Calculated properties

Crystal  Space group  Functional  Calculated bandgap energy [eV]  experiment
tetragonal Na3AuI2  I4/mmm, tetragonal  HSE  2.91  -
Ag2ZnSnTe2S2  Fmm2  HSE  0.19  -
orthorhombic CsCuSe  Cmcm, orthorhombic  r²SCAN  1.85  -
hexagonal Zr2CBi  P6_3/mmc, hexagonal  r²SCAN  0.00  -
orthorhombic perovskite strontium hafnate  Pnma, orthorhombic  HSE  5.86  SrHfO3 (Pnma): band gap 6.1 eV (film, spectroscopic ellipsometry)
rhombohedral ZnGa2Se4 (zinc gallium selenide)  R3m, rhombohedral  optB88-vdW  0.00  ZnGa2Se4 (phase not stated): band gap 2.2 eV (298 K, approximate value)
cubic K2NaCuF6  Fm-3m, cubic  HSE  4.17  -
tetragonal La5Ga2Sn  I4/mcm, tetragonal  GGA-PBEsol  0.00  -
tetragonal TaSiGe2  P-4m2, tetragonal  HSE  0.00  -
monoclinic Sb4SeTe5  C2/m, monoclinic  HISS  0.00  -
Ba2CoTiO6  C2/m  HSE  2.03  -
orthorhombic Cu5Zn6  Immm, orthorhombic  r²SCAN  0.00  -